How well do first-principles methods describe monazite LaPO4?

### Poisson's ratio
| source | value | notes |
|---|---|---|
| GGA-PBE | 0.301 | calculated |
| r2SCAN+rVV10 | 0.301 | calculated |
| LDA | 0.303 | calculated |
| PBE0 | 0.297 | calculated |
| B3LYP | 0.298 | calculated |
| r2SCANh | 0.299 | calculated |
| vdW-DF3-opt2 | 0.299 | calculated |
| r2SCAN+D4 | 0.3 | calculated |
| LAK | 0.306 | calculated |
| revPBE+D3 | 0.298 | calculated |
| GGA-PBEsol | 0.301 | calculated |
| HSE06 | 0.297 | calculated |
| r²SCAN | 0.3 | calculated |
| HSE06+D3 | 0.296 | calculated |
| lab | 0.28 | monazite |

### Heat capacity at 300 K
| source | value | notes |
|---|---|---|
| r²SCAN | 102.6 J/(K mol LaPO4) | calculated |
| lab | 101.55 J/(mol K) | heat capacity, 298 K |
| lab | 101.3 J/(mol K) | heat capacity, 298 K, calorimetry |

### Shear modulus
| source | value | notes |
|---|---|---|
| vdW-DF2 | 47.8 GPa | calculated |
| r2SCANh | 54.9 GPa | calculated |
| GGA-PBEsol | 52.4 GPa | calculated |
| revTPSS | 51.7 GPa | calculated |
| GGA-PBE | 46.6 GPa | calculated |
| HSE06 | 52.2 GPa | calculated |
| AM05 | 49.9 GPa | calculated |
| r2SCAN+D3 | 55.4 GPa | calculated |
| LDA | 57.5 GPa | calculated |
| rev-vdW-DF2 | 52.6 GPa | calculated |
| RPBE | 39.3 GPa | calculated |
| optB88-vdW | 52.4 GPa | calculated |
| r2SCAN+D4 | 55.3 GPa | calculated |
| PBE0 | 52.7 GPa | calculated |
| lab | 58 GPa | polycrystal |